InGa3N4 (indium gallium nitride) in R3m, +1.5% shear strain between [1-100] and [11-20] | GW (G₀W₀@r2SCAN) | theoretical lowest direct bandgap 1.607 eV; vs experiment: In0.25Ga0.75N (alloy, wurtzite, P63mc): band gap 2.71 eV (film, spectroscopic ellipsometry)
Hf8C2O in C2/m | r²SCAN | stiffness matrix element C44 97.7 GPa | stiffness matrix element C55 94.3 GPa | stiffness matrix element C15 -9.0 GPa
Al4NAs3 in Pmm2 | r²SCAN | lowest optical-branch frequency at the BZ center (negative for an imaginary mode) 91.70 cm⁻¹
C15 HfCo2 in Fd-3m | r²SCAN | formation energy per atom -0.28 eV per atom; vs experiment: formation enthalpy -118 kJ/mol (by direct synthesis calorimetry)